{"compound": "monoclinic IrH7F12", "space_group": "C2/m", "method": "r2SCAN+rVV10", "ΔEf [eV atom⁻¹]": -1.66}
{"compound": "Ni6AsTe2", "space_group": "I4mm", "method": "r2SCAN", "ΔEf [eV atom⁻¹]": -0.12}
{"compound": "Tl3Ac2BiS6", "space_group": "C2/m", "method": "r2SCAN+rVV10", "ΔEf [eV atom⁻¹]": -1.31}
{"compound": "cubic Ca3Pd4Ga4", "space_group": "I-43m", "method": "r2SCAN", "ΔEf [eV atom⁻¹]": -0.75}
{"compound": "cubic LiCu3TiS4", "space_group": "P-43m", "method": "r2SCAN0", "ΔEf [eV atom⁻¹]": -1.08}
{"compound": "cubic Ca2SiGeO6", "space_group": "Fm-3m", "system": "periodic 1/1 multilayer", "method": "PBEsol", "ΔEf [eV atom⁻¹]": -2.66}
{"compound": "trigonal Sr2Zn3", "space_group": "P-3m1", "method": "vdW-DF-cx", "ΔEf [eV atom⁻¹]": -0.12}
{"compound": "PbSiGe6", "space_group": "I-4", "method": "PBEsol", "ΔEf [eV atom⁻¹]": 0.11}
{"compound": "rhombohedral CdAlSbPo", "space_group": "R3m", "method": "r2SCAN+rVV10", "ΔEf [eV atom⁻¹]": -0.23}
{"compound": "NaCl-type ytterbium(II) selenide", "method": "HSE06+D3", "ΔEf [eV atom⁻¹]": -2.30, "experiment": "formation enthalpy -443.9 kJ/mol (298 K)"}
{"compound": "tetragonal Cu2GaAlTe4", "space_group": "I-4", "method": "r2SCAN+rVV10", "ΔEf [eV atom⁻¹]": -0.36}
{"compound": "antifluorite disodium selenide", "method": "HSE06", "ΔEf [eV atom⁻¹]": -1.18, "experiment": "formation enthalpy -343 kJ/mol (cubic, 298 K)"}
{"compound": "rhombohedral In5Ga2P5As2", "space_group": "R3m", "method": "PBEsol", "ΔEf [eV atom⁻¹]": -0.23}
{"compound": "rhombohedral Zr10Ni10Cu3Sn4Bi9", "space_group": "R3", "method": "r2SCAN", "ΔEf [eV atom⁻¹]": -0.47}
{"compound": "monoclinic BaIn2Sn", "space_group": "P21/m", "method": "r2SCAN", "ΔEf [eV atom⁻¹]": -0.53}
{"compound": "rhombohedral Sn4As3", "space_group": "R-3m", "method": "r2SCAN", "ΔEf [eV atom⁻¹]": -0.05}
{"compound": "rhombohedral CaMnAl2O6", "space_group": "R-3m", "method": "r2SCAN+U", "ΔEf [eV atom⁻¹]": -2.70}
{"compound": "tetragonal InGa2Se4", "space_group": "P-42m", "method": "MS2", "remark": "doubtful: it includes the strain energy of another functional's geometry", "ΔEf [eV atom⁻¹]": -0.46}
{"compound": "tetragonal Na2Ni(NH3)2(NH2)4", "space_group": "I4/m", "method": "r2SCAN+rVV10", "ΔEf [eV atom⁻¹]": -0.37}
{"compound": "orthorhombic Cu2PdAuO4", "space_group": "Pnnm", "method": "r2SCAN", "ΔEf [eV atom⁻¹]": -0.53}
{"compound": "tetragonal Rb2CuMnBr6", "space_group": "I4/mmm", "method": "r2SCAN+U+rVV10", "ΔEf [eV atom⁻¹]": -1.31}
{"compound": "hexagonal Zr4SnC2Sb", "space_group": "P-6m2", "method": "MACE-MPA-0 (machine-learned potential)", "ΔEf [eV atom⁻¹]": -0.83}
{"compound": "orthorhombic BaAuScTe2Se", "space_group": "Cmcm", "method": "r2SCAN+rVV10", "ΔEf [eV atom⁻¹]": -1.39}
{"compound": "hexagonal ReSSe", "space_group": "P63mc", "method": "rev-vdW-DF2", "ΔEf [eV atom⁻¹]": -0.25}
{"compound": "TaRhP", "space_group": "Pnma", "method": "PBEsol", "ΔEf [eV atom⁻¹]": -0.89}
{"compound": "FeRhCoSi", "space_group": "F-43m", "method": "r2SCAN", "ΔEf [eV atom⁻¹]": -0.44}
{"compound": "orthorhombic silver(I) iodate", "space_group": "Pca21", "method": "revPBE+D3", "ΔEf [eV atom⁻¹]": -0.21, "experiment": "formation enthalpy -171.1 kJ/mol (298 K)"}
{"compound": "monoclinic Zn10Ni3O16", "space_group": "C2/m", "method": "r2SCAN+U", "ΔEf [eV atom⁻¹]": -1.35}
{"compound": "monoclinic CaSn2GeTe4", "space_group": "P2/m", "method": "r2SCAN+rVV10", "ΔEf [eV atom⁻¹]": -0.58}
{"compound": "MgVI4", "space_group": "P2/m", "method": "LDA", "remark": "doubtful: it includes the strain energy of another functional's geometry", "ΔEf [eV atom⁻¹]": -1.05}
{"compound": "orthorhombic barium manganese tetrafluoride", "space_group": "Cmc21", "method": "revPBE+D3", "ΔEf [eV atom⁻¹]": -3.09}
{"compound": "V2AlC", "space_group": "R-3m", "method": "HSE06", "ΔEf [eV atom⁻¹]": -0.54, "experiment": "V2AlC (P63/mmc): formation enthalpy -188 kJ/mol, or -0.488 eV per atom (at 298 K, from a reaction's equilibrium temperature)"}